Computed values

Formula; System; Theory; Remark; Highest Γ-point phonon frequency [cm⁻¹]; experimental value
wurtzite cadmium telluride; -0.5% uniaxial strain parallel to [0001]; DFT (PBEsol); without LO-TO splitting; 146; unstrained CdTe (F-43m): highest zone-centre phonon 141 cm⁻¹ (Raman scattering)